DFT results

| Compound | Symmetry | Case | Functional | Result | expt. |
|---|---|---|---|---|---|
| LaBiIn2Te4 | P2/m, no. 10 | - | r2SCAN+rVV10 | ΔE_hull 113 meV atom⁻¹; cohesive energy per atom 3.49 eV per atom; density of states at the Fermi level 0.03 per eV per atom; bare linear specific-heat coefficient γb 0.56 mJ/(mol K²); mass density 6.47 g cm⁻³; formation energy with SOC -0.704 eV per atom | - |
| Al3TiRh4 | P4/mmm | - | PBEsol+DMFT | electronic specific heat coefficient 12.816 mJ/(mol K²) | - |
| MgRu2Ge2(100) | I4/mmm, no. 139 | 4.2 Å slab | PBEsol+DMFT | electronic specific heat coefficient 20.620 mJ/(mol K²) | - |
| VCuZn6 | P4/mmm | - | r2SCAN | ΔE_hull 59 meV atom⁻¹; cohesive energy per atom 2.21 eV per atom; density of states at the Fermi level 0.41 per eV per atom; bare linear specific-heat coefficient γb 7.68 mJ/(mol K²); mass density 7.68 g cm⁻³ | - |
| Hf2Ta2AlC3 | P63/mmc, no. 194 | - | r2SCAN | ΔE_hull 8 meV atom⁻¹; cohesive energy per atom 7.73 eV per atom; density of states at the Fermi level 0.30 per eV per atom; bare linear specific-heat coefficient γb 5.68 mJ/(mol K²); mass density 12.07 g cm⁻³; formation energy with SOC -0.844 eV per atom | - |
| Dy2SnS5 | Pbam | - | r2SCAN | CV at 50 K 48.8 J/(mol K); CV at 100 K 110.4 J/(mol K); CV at 200 K 166.4 J/(mol K); CV at 298 K 183.2 J/(mol K); CV at 600 K 195.2 J/(mol K); CV at 1000 K 197.6 J/(mol K) | - |
| MgLa2CoC | P4/mmm | at 4 GPa | PBEsol+DMFT | electronic specific heat coefficient 9.550 mJ/(mol K²) | - |
| TiIrGe | P-6m2, no. 187 | under uniaxial strain of -0.75% in the [0001] direction | PBEsol+DMFT | electronic specific heat coefficient 5.130 mJ/(mol K²) | - |
| PtVMoS6 | Cm, no. 8 | pressurized to 2 GPa | PBEsol+DMFT | electronic specific heat coefficient 7.947 mJ/(mol K²) | - |
| Mn4Ni15Ge | P4/mmm, no. 123 | - | r2SCAN | ΔE_hull 3 meV atom⁻¹; cohesive energy per atom 4.54 eV per atom; density of states at the Fermi level 0.46 per eV per atom; bare linear specific-heat coefficient γb 21.8 mJ/(mol K²); mass density 8.73 g cm⁻³ | - |
| Ba2Ag3In6 | P-62m, no. 189 | - | r2SCAN | ΔE_hull 60 meV atom⁻¹; cohesive energy per atom 2.83 eV per atom; density of states at the Fermi level 0.40 per eV per atom; bare linear specific-heat coefficient γb 10.4 mJ/(mol K²); mass density 6.98 g cm⁻³ | - |
| C6H4MoN6O8Zn2 | I-42m, no. 121 | - | r2SCAN+rVV10 | phonon entropy at 50 K 68 J/(mol K); phonon entropy at 100 K 162 J/(mol K); phonon entropy at 200 K 316 J/(mol K); phonon entropy at 298 K 440 J/(mol K); phonon entropy at 600 K 737 J/(mol K); phonon entropy at 1000 K 1015 J/(mol K) | - |
| FeS | P4/nmm, no. 129 | - | PBEsol+DMFT | electronic specific heat coefficient 3.122 mJ/(mol K²) | Sommerfeld coefficient 3.8 mJ/(mol K²) (from 0.4 to 15 K, from the heat capacity, on crystals) |
| Ni2AuZn | P4/mmm, no. 123 | - | PBEsol+DMFT | electronic specific heat coefficient 23.380 mJ/(mol K²) | - |
| Y5Co2O12 | P1, no. 1 | - | r2SCAN+U | phonon entropy at 50 K 13 J/(mol K); phonon entropy at 100 K 65 J/(mol K); phonon entropy at 200 K 201 J/(mol K); phonon entropy at 298 K 332 J/(mol K); phonon entropy at 600 K 618 J/(mol K); phonon entropy at 1000 K 849 J/(mol K) | - |
| CaSc2Ga6 | Immm, no. 71 | - | r2SCAN | ΔE_hull 48 meV atom⁻¹; cohesive energy per atom 3.59 eV per atom; density of states at the Fermi level 0.23 per eV per atom; bare linear specific-heat coefficient γb 4.86 mJ/(mol K²); mass density 4.99 g cm⁻³ | - |